With r2SCAN meta-GGA, we obtain for PtIrCaSiGe (P21/m) (2 + 2 superlattice) a volume per atom of 18 A^3/atom.

With DFT (PBEsol), we obtain for PdCo5 (P-3m1) (at 5 GPa) a volume per atom of 11 A^3/atom.

Calculations on PdZrHfAg (P4mm) with PET-MAD-S 1.6 (machine-learned potential) yield a volume per atom of 19 A^3/atom.

With optB88-vdW, we obtain for marcasite-type CrSb2 a volume per atom of 23 A^3/atom. Experiment gives CrSb2 (Pnnm) a volume of 22.59 Å³/atom (diffraction).

Calculations on V5Ge (Cmmm) (at 15 GPa) with HSE06 hybrid DFT yield a volume per atom of 12 A^3/atom.

With r2SCAN meta-GGA, we obtain for Sn2Pd5LaCa (P4/mmm) a volume per atom of 21 A^3/atom.

Calculations on UWO6 (P4) with r²SCAN+U yield a volume per atom of 16 A^3/atom.

Calculations on CaSe (P63/mmc) with HSE06 hybrid DFT yield a volume per atom of 32 A^3/atom.

With r²SCAN+rVV10, we obtain for C10H8BCl2N2 (P-1) a volume per atom of 11 A^3/atom. In the lab, C10H8BCl2N2 (P-1) shows a volume of 11.18 Å³/atom (100 K, diffraction).

Calculations on cubic ZrO2 with HISS yield a volume per atom of 11 A^3/atom. Experiment gives it a volume of 11.34 Å³/atom (diffraction).

Calculations on 3R-Ta2CS2 with r²SCAN+D3(BJ) yield a volume per atom of 16 A^3/atom.

With SevenNet-l3i5 (machine-learned potential), we obtain for Ga2NiCo4Ag (R-3m) a volume per atom of 13 A^3/atom.